Computed values

CuPdLa2Ge2 [P-6m2], constrained to the La2NiCuGe2 lattice by r²SCAN => electronic density of states near the Fermi level (within about 0.2 eV) 0.342 states/eV per atom, orientationally averaged unscreened plasma frequency 3.050 eV, basal-plane Drude plasma energy ħω_p 3.700 eV, ħω_p,c 0.731 eV, ⟨ρλ⟩ (orientational average) 28.30 10⁻¹⁶ Ω m², ρ0λ within the basal plane 19.26 10⁻¹⁶ Ω m²
OsTe2 (osmium ditelluride) [Pa-3] by HSE => calculated energy band gap 0.48 eV
InZnAsTe [R3m], (01-18) surface, terminated by ZnTe over InAs, from the bulk band edges by HSE => surface electron affinity χ 4.57 eV
RhZnF6 [P-31c] by r²SCAN => F_vib including zero-point energy at 50 K 53 meV per atom, F_vib including zero-point energy at 100 K 50 meV per atom, F_vib including zero-point energy at 200 K 39 meV per atom, F_vib including zero-point energy at 298 K 18 meV per atom, F_vib including zero-point energy at 600 K -84 meV per atom, F_vib including zero-point energy at 1000 K -276 meV per atom
ZrOTe [P4/nmm], T/K = 300 by r2SCAN+rVV10 => phonon frequency below which 50% of the heat is carried 53 cm⁻¹, phonon frequency below which 90% of the heat is carried 369 cm⁻¹
Ga2AuRh4Ni [P4/mmm] by r²SCAN => local magnetic moment on Ni 1.12 μ_B, local magnetic moment on Rh 0.46 μ_B, local magnetic moment on Au 0.06 μ_B
AgPS3 [C2/m], CB electrons by r2SCAN + spin-orbit coupling => maximum power factor per unit relaxation time (PF/τ) at 300 K 5.7 ×10¹⁰ W/(m K² s), maximum power factor per unit relaxation time (PF/τ) at 600 K 16 ×10¹⁰ W/(m K² s), maximum power factor per unit relaxation time (PF/τ) at 900 K 25 ×10¹⁰ W/(m K² s)
CaH4O2Br2 [C2/m] by DSH => calculated energy band gap 8.44 eV
CdHg2 [I4/mmm] by r²SCAN => ε2^inter(3 eV) 12, ε2^inter(5 eV) 1.6
ordered Sr0.5Ca0.5B2C2 [I422] by PET-OMAD-S (machine-learned potential) => mean atomic volume 11.0 A^3/atom
AlCoCuO4 [P4122] by r2SCAN+U => total magnetic moment per atom 0.14 Bohr magnetons per atom
Zn3AuBa [I4mm] by r2SCAN+rVV10 => electronic density of states near the Fermi level (within about 0.2 eV) 0.542 states/eV per atom
Tl2GaNp3O12 [P-1] by r2SCAN+U => energy above hull (E_hull) 95 meV per atom, mass density 7.30 g/cm^3
CuNdOTe [P4/nmm] by r²SCAN => electron Fröhlich coupling constant 1.52, polaron binding energy for electrons 52 meV, conduction-band polaron mass 1.3 m₀, Fröhlich α (holes) 1.34, hole-polaron binding energy Eb 46 meV, m_pol (holes) 0.80 m₀
In2Ni3La [P-62m] by r²SCAN => bare plasma frequency ωpl 3.00 eV, RMS Fermi velocity 2.75 ×10⁵ m/s, ρ0λ product 16.8 ×10⁻¹⁶ Ω m², lowest Drude plasma frequency 2.81 eV, maximum plasma frequency 3.35 eV, ρ0λ along the best axis 12.1 ×10⁻¹⁶ Ω m²
MgPd4Pt2 [C2/m] by r²SCAN => Pd 4d projected DOS at the Fermi level (states/eV per Pd atom) 1.08, Pt 5d projected DOS at the Fermi level (states/eV per Pt atom) 1.29
CuIr3 [R-3m] by r²SCAN => CIELAB lightness 90, CIELAB red-green coordinate a* 0.00, b* coordinate in CIELAB colour space 6, CIELAB chroma C* 6
alpha-sodium carbonate by HSE => electronic dielectric constant 2.16, refractive index 1.47, optical birefringence 0.130, sub-gap reflectivity R 0.036, electronic polarizability 4.81 Å³ per formula unit; vs measured: Na2CO3 (phase not stated): refractive index = 1.535 (at 589 nm, anisotropic crystal)
orthorhombic MgSiN2 [Pna21], Se substituting for N (site 1 of 2), 1 in 16 by HSE => calculated maximum gap around the Fermi energy 3.149 eV, calculated energy separation between the highest filled and lowest empty states 1.468 eV, net spin magnetization integrated over the cell 1 μ_B, largest local spin magnetic moment μ_spin 0.100 μ_B; vs measured: undoped MgSiN2 (wurtzite-type superstructure, orthorhombic, Pna21): band gap = 5.6 eV (powder, X-ray absorption and emission spectroscopy)
Zn3In2Te6 [R3] by r²SCAN => ΔHf -0.51 eV atom⁻¹
zinc-blende ZnTe(110) deposited on cubic CdS(110) by r2SCAN+rVV10 (remark: this method missed its lab check) => barrier height for electrons going from CdS to ZnTe 1.29 eV
TiGe2 (titanium digermanide) [Pnma] by rVV10 => calculated energy band gap 0.00 eV; vs measured: TiGe2 (Fddd): band gap = 0 eV (metallic, no gap)
Ca4TiSn3Si4O20 [P-1] by r2SCAN shifted to the HSE06 gap => real part of the refractive index at 589 nm with the electric field 25° off the a axis 1.78, index of refraction at 589 nm for light polarized 33° from the c-axis 1.80, refractive index at 589 nm for light polarized at 14° to b 1.83
CuSH [P21] by r2SCAN+rVV10 => hole density-of-states effective mass 1.9 m₀, NV (300 K) 6.7e+19 cm⁻³, energy separation between the two highest valence bands 0.71 eV
BaCaAu2In [I-4m2] by r²SCAN => ε2^inter(0.5 eV) 77, ε2^inter(0.75 eV) 48, ε2^inter(1 eV) 22, ε2^inter(1.25 eV) 24, ε2^inter(1.5 eV) 20, ε2^inter(2 eV) 13
SmBS3 [Pna21] by HSE (remark: 4f levels left out) => calculated Eg (direct) 3.39 eV
WUCsO6 [Imma] by HSE => calculated Eg (direct) 2.49 eV
Ca3MgN [Pm-3m] by r2SCAN+D3(BJ) => electronic density of states near the Fermi level (within about 0.2 eV) 0.627 states/eV per atom
Co3Pt4Cu [P4/mmm] by r²SCAN => local magnetic moment on Cu 0.04 μ_B
KTP-type RbScAsO4F by r²SCAN => hole effective mass along the c axis 11 m₀, mh* along b 22 m₀
LiAuF4 [C2/c], interstitial F by r2SCAN with HSE06 band edges => ε(1−/0) − Ev 2.34 eV, Ec − ε(1−/0) 2.00 eV
NpCsO4 [P4/mmm] by r²SCAN => energy above hull (E_hull) 26 meV per atom, energy of cohesion 5.35 eV atom⁻¹, mass density 6.31 g/cm^3, DFT+SOC formation energy -2.664 eV atom⁻¹